Computed values

compound; space group; case; method; remark; result; measured
Na2O (disodium oxide); Fm-3m; -; PBE0@PBE; -; theoretical electronic band gap 4.18 eV; -
NiAs-type AuSn; -; external pressure of 6 GPa; MACE-MPA-0 (machine-learned potential); -; cell volume per atom 22.3 Å3/atom; AuSn (P63/mmc) at ambient pressure: volume = 22.35 Å³/atom (diffraction)
Ba3Te2O9; P63/mmc; -; r²SCAN; without LO-TO splitting; highest optical phonon frequency at Γ 765 1/cm; -
NaSCN (sodium rhodanide); R3m; -; HSE06; -; "electronic contribution to the dielectric constant 2.52; lowest zone-centre optical mode frequency 66 1/cm; highest Γ-point phonon frequency including LO–TO splitting 2182 1/cm"; -
Re3Tc; Pm-3m; -; LDA; -; "reflectance at a wavelength of 58.4 nm from time-dependent density functional theory 51.4 %; reflectance at a wavelength of 30.4 nm from time-dependent density functional theory 0.22 %; TDDFT absorption depth at 58.4 nm 3.8 nm; TDDFT absorption depth at 30.4 nm 26.0 nm"; -
Ti2VCN2; I4mm; -; SevenNet-l3i5 (machine-learned potential); -; lowest zone-center optical phonon frequency (negative if imaginary) 152.8 1/cm; -
CrWCl6; R-3; -; r²SCAN+U; -; "density ρ 4.27 g/cm^3; decomposition energy ΔEd (compound minus competing phases) 98 meV/atom"; -
LiI3; P-62c; -; r²SCAN+D4, from the optical spectrum; -; intraband plasma energy ħω_p 4.99 eV; -